First-principles data

r2SCAN+rVV10 run on Ga2Na2S6Si (Fdd2, no. 43) finished: D_calc = 2.73 g/cm3, cohesive energy E_c = 3.90 eV per atom [experimental value: density 2.662 g/cm³ (orthorhombic, calculated from X-ray cell)]
PBE run on Li2NiW2O8 (P-1) finished: D_calc = 6.86 g/cm3, E_hull (compound itself excluded from the hull) = 30 meV atom⁻¹, cohesive energy E_c = 5.82 eV per atom
r²SCAN run on CsAuF4 (I-4m2) finished: D_calc = 4.06 g/cm3, E_hull (compound itself excluded from the hull) = 61 meV atom⁻¹, cohesive energy E_c = 3.17 eV per atom
the learned potential PET-MAD, at its own relaxed structure and not DFT's run on BiS2Sb (R-3m, no. 166) finished: mean atomic volume of the MLFF-optimized structure = 27.63 Å3/atom, MLFF-predicted E_form after MLFF relaxation = -0.118 eV per atom, formation energy with respect to competing phases, with relaxations and energies from the same ML interatomic potential = 211 meV atom⁻¹
PBEsol run on S2SeZn3 (I-4m2, no. 119) finished: hole eff. mass (directional harmonic avg.) = 0.320 m_e
r2SCAN+U run on Li3Ni4F18 (R3) finished: E_form = -2.0 eV per atom
r²SCAN run on Cs2NaFe3O6 (C2) finished: maximum local moment m_max = 3.59 μ_B
PBEsol run on BeSO4 (I-4), -1.2% biaxial strain in the (001) plane finished: G_VRH = 34.04 GPa, Hill-averaged Young's modulus = 76.57 GPa, elastic stiffness c11 = 81.99 GPa, elastic stiffness c12 = -20.00 GPa, elastic stiffness c13 = 27.77 GPa
r²SCAN run on B6Eu (Pm-3m, no. 221) (remark: the magnetic order is undecided) finished: net spin moment = 1.0 μ_B/atom [experimental value: saturation moment per atom 1 μB (cubic hexaboride)]
r²SCAN run on AgCrMnO4 (Imma, no. 74) finished: D_calc = 5.91 g/cm3, E_hull (compound itself excluded from the hull) = 86 meV atom⁻¹, cohesive energy E_c = 4.72 eV per atom
optB86b-vdW run on F6I2W (C2/m, no. 12) finished: E_form = -2.1 eV per atom
PET-OMat-S (machine-learned potential) run on La2FeAlO6 (P4/mmm) finished: G_VRH = 108.9 GPa, Hill-averaged Young's modulus = 254.4 GPa, elastic stiffness c11 = 253.9 GPa, elastic stiffness c12 = 65.22 GPa, elastic stiffness c13 = 60.65 GPa, elastic stiffness c33 = 270.5 GPa
r²SCAN run on face-centered cubic Ag finished: D(E) averaged from about 0.2 eV below to about 0.2 eV above E_F = 0.258 states/eV per atom, mean magnitude of the group velocity on the Fermi surface = 14.71 10⁵ m/s, G_VRH = 29.45 GPa, Hill-averaged Young's modulus = 80.72 GPa, elastic stiffness c11 = 124.5 GPa, elastic stiffness c12 = 93.41 GPa [experimental value: shear modulus 27 GPa (isotropic), Young's modulus 79 GPa (polycrystal, 291 K, worked, static or longitudinal vibrations), C11 124 GPa (single crystal, 300 K), C12 93.67 GPa (300 K, adiabatic)]
PBE run on ordered Sc3Ga0.5Al0.5 (P-6m2, no. 187) finished: D_calc = 3.53 g/cm3, E_hull (compound itself excluded from the hull) = 17 meV atom⁻¹, cohesive energy E_c = 4.15 eV per atom, Fermi-level density of states = 1.37 per eV per atom
r²SCAN run on La2ThPt3Ge3 (Amm2) finished: E_form = -1.2 eV per atom
r2SCAN, of the electrons alone, at long wavelengths run on LaLuAl2O6 (R3) finished: RI = 2.024, n_max − n_min = 0.034
r²SCAN run on GaLaSi (I41md, no. 109) finished: net spin moment = 0.0 μ_B/atom
PBE run on CsNb3Sb5 (P6/mmm, no. 191) finished: D_calc = 5.97 g/cm3, E_hull (compound itself excluded from the hull) = 24 meV atom⁻¹, cohesive energy E_c = 4.21 eV per atom, Fermi-level density of states = 0.49 per eV per atom
PBEsol run on B2Ir2Th (Fddd, no. 70) finished: D_calc = 14.29 g/cm3, Fermi-level density of states = 0.51 per eV per atom
PBEsol run on defect chalcopyrite CdIn2Se4 (I-4) finished: D_calc = 5.533 g/cm3, mean nearest-neighbour (NN) spacing = 2.610 Å, lattice parameter a = 5.848 Å, unit-cell edge length c = 11.55 Å, ⟨d_NN⟩ (In site, 4-fold coordination) = 2.606 Å [experimental value: density 5.54 g/cm³ (β), a = 5.81 Å (β, 300 K)]
r²SCAN run on Pd2Si2Th (I4/mmm, no. 139) finished: integrated solar absorptance A_sol of an optically flat surface = 46 %, −ε′/ε″ (633 nm) = 0.00, spectral reflectance at 633 nm = 49 %, T_vis (daylight, 10 nm thick film) = 27 %
r2SCAN+rVV10 run on BeK4P2 (R-3m, no. 166) (remark: without LO-TO splitting) finished: maximum zone-center phonon frequency (no LO-TO splitting) = 878 cm⁻¹
PBEsol run on LiZnP (F-43m) finished: G_VRH = 55.10 GPa, Hill-averaged Young's modulus = 131.1 GPa, elastic stiffness c11 = 135.2 GPa, elastic stiffness c12 = 38.18 GPa, elastic stiffness c44 = 60.00 GPa, isotropic Poisson ratio (VRH) = 0.190
HSE06 run on Ca3F2O12Ta4 (R-3m, no. 166) finished: cell volume per atom = 13 Å3/atom